| crystal | symmetry | case | measured | functional | HSE06 mean hole effective mass m_h* [mₑ] |
|---|---|---|---|---|---|
| wurtzite InP | P63mc | - | InP (P63mc): hole mass = 0.81 m_e (nanostructure, along c, magneto-photoluminescence up to 29 T) | HSE06 with spin-orbit coupling where it matters, averaged at 300 K, over all directions | 0.75 |
| AgCdInS3 | Cm, monoclinic | - | - | HSE06 with spin-orbit coupling where it matters, averaged at 300 K, over all directions | 0.77 |
| AgAl3As2Se2 | P-4m2 | - | - | HSE06 with spin-orbit coupling where it matters, averaged at 300 K, over all directions | 0.92 |
| LiGaSe2 | Pna21 | - | - | HSE06 with spin-orbit coupling where it matters, averaged at 300 K, over all directions | 0.82 |
| AgZnGaS3 | I-42d | carriers: holes | - | HSE06 with spin-orbit coupling where it matters, averaged at 300 K, over all directions | 1.35 |
| Sb2SeSr4 | I-42d, tetragonal | carriers: both | - | HSE06 with spin-orbit coupling where it matters, averaged at 300 K | 0.42 |
| Cu2SiTe3 | Cc | - | - | HSE06 with spin-orbit coupling where it matters, averaged at 300 K, over all directions | 0.26 |